Q: What does r²SCAN+rVV10 give for CsHgBO3 (space group P-6)?
A: The shear modulus is 6 GPa and the Young's modulus (Y) is 16 GPa.

Q: What does GGA-PBE give for Pd (space group Fm-3m) (-2% biaxial strain in the (001) plane)?
A: The cell volume per atom is 15 Å3/atom.
Measurements on unstrained Pd (Fm-3m) find a volume of 14.75 Å³/atom (diffraction).

Task: estimate the r²SCAN result for O$_7$TeThW (space group P2$_1$/c, No. 14).
Answer: formation energy per atom -2.5 eV/atom

Q: What does r²SCAN give for NbO$_{10}$OsP$_2$ (space group P$\bar{1}$, No. 2)?
A: The formation energy per atom is -2.2 eV/atom.

Task: estimate the r²SCAN result for Fe2PtGe (space group F-43m).
Answer: formation energy per atom -0.1 eV/atom

Q: What does GGA-PBEsol give for AlH$_6$KNa$_2$ (space group R3, No. 146)?
A: The formation energy per atom is -0.2 eV/atom.

Q: What does LDA give for LiI (space group Fm-3m)?
A: The shear modulus (VRH average) is 17.15 GPa, the Hill-averaged Young's modulus is 42.16 GPa, the c$_{11}$ is 49.33 GPa, the c$_{12}$ is 14.24 GPa and the c$_{44}$ is 16.89 GPa.
When it is measured, the shear modulus is 10.89 GPa (rock salt, single crystal, 295 K, Hill average of single-crystal constants, ultrasonic pulse), the Young's modulus is 27.45 GPa (NaCl structure, polycrystal, 298 K, Voigt-Reuss-Hill average of single-crystal constants, from single-crystal elastic constants), the C11 is 29.2 GPa (an adiabatic constant, at room temperature), the C12 is 14 GPa (single crystal, 298 K) and the C44 is 13.5 GPa (300 K).

Q: What does GGA-PBEsol give for BiSm$_2$ (space group Pnma, No. 62)?
A: The f-electron excitation energy to the unoccupied bands in the Hubbard-I approximation is 5.4 eV.

Q: What does GGA-PBE give for PaAl2 (space group R-3m)?
A: The crystal density is 7.82 g/cm3, the E$_{compound}$ − E$_{competing}$ phases is 231 meV/atom, the cohesive energy is 4.69 eV/atom and the density of states at the Fermi level is 1.21 per eV per atom.

Task: estimate the r²SCAN result for Li$_3$O$_4$P (space group Pnma, No. 62).
Answer: crystal density 2.46 g/cm3, E$_{compound}$ − E$_{competing}$ phases -148 meV/atom and cohesive energy 5.02 eV/atom
As measured, Li3O4P (Pnma) has a density of 2.45 g/cm³ (orthorhombic (S1_2)).

Task: estimate the GGA-PBEsol result for zinc-blende GeSi (space group F$\bar{4}$3m, No. 216) (at 0.5 GPa).
Answer: lattice thermal conductivity at room temperature, averaged over x, y and z 106.7 W/mK and mean κ$_{lat}$ of the monoisotopic crystal at room temperature 145.1 W/mK

Task: estimate the PET-OMAD-S (machine-learned potential) result for L12 Ga$_3$Sc (space group Pm$\bar{3}$m, No. 221) (-1.5% (111) biaxial strain).
Answer: E$_{strain}$ 3.218 meV/atom and mean biaxial stress (tension positive) -2.218 GPa

Q: What does GGA-PBEsol give for famatinite Cu$_3$S$_4$Sb (at 4 GPa) (remark: doubtful)?
A: The electrical resistivity at 300 K is 89 uOhm cm.

Q: What does GGA-PBEsol give for O$_3$PbSn (space group P4mm, No. 99) (at the lattice parameters of PbTiO$_3$)?
A: The average nearest-neighbour interatomic distance is 2.081 angstrom and the average distance from the Sn site to its 5 nearest neighbors is 1.973 angstrom.

Q: What does r²SCAN give for CsH$_3$Pb (space group Pm$\bar{3}$m, No. 221)?
A: The formation energy per atom is 0.0 eV/atom.

Q: What does HSE give for Ba$_2$O$_4$Tc (space group I4/mmm, No. 139)?
A: The largest site-resolved magnetic moment is 1.64 μ_B, the μ$_{0M}$ is 0.00 T and the energetic preference for ferromagnetism over the lowest-lying alternative ordering is -226 meV per magnetic atom.